| Element | Electron affinity (kJ/mol) |
|---|---|
| rhenium (Re) | 5.8 |
| zirconium (Zr) | 42 |
| arsenic (As) | 78 |
| molybdenum (Mo) | 72 |
| mercury (Hg) | unbound |
| neon (Ne) | unbound |
| tellurium (Te) | 190 |
| chromium (Cr) | 65 |
| fluorine (F) | 328 |
| uranium (U) | 30 |